Measured properties

| composition | cell volume [Å³], experimental |
|---|---|
| CeIr2Ge2 (CaBe2Ge2 type, P4/nmm, Z = 2) | 182 |
| Ca4IrO6 (rhombohedral K4CdCl6-type, R-3c, hexagonal axes, Z = 6, single crystal, hexagonal setting, single-crystal X-ray diffraction) | 831 |